Simulation summary

orthorhombic YTeBr (Pmmn, No. 59), 2D sheet, 1 layer thick
functional: MACE-MPA-0+D3(BJ) (machine-learned potential)
ΔHf: -1.70 eV per atom

tetragonal RuMgGe₄ (I4/mcm, No. 140)
functional: DFT (r2SCAN)
mean imaginary part of the interband dielectric function from 800 to 2500 nm: 21

amorphous LaAlO3, interstitial B, mean over sites
functional: hybrid DFT (HSE06)
remark: this method missed its lab check; a learned potential made the glass; only 1 of 6 sites gave a value
ε_vert(+2→+1) − E_VBM: 5.09 eV
vertical charge transition level below the CBM, charge +2 to +1: 0.28 eV

TiIrGe (P-6m2)
functional: MS-B86bl
calculated band gap Eg: 0.00 eV
lab value: TiIrGe (Pnma): band gap = 0 eV (a metal, no gap)